DFT results

formula & functional & calculated band gap [eV] & experimental value \\
\hline
alpha-BaCu2Se2 & HSE06 & 1.7 & optical gap 1.8 eV (roughly, at room temperature, by optical transmission and diffuse reflectance, on a polycrystal) \\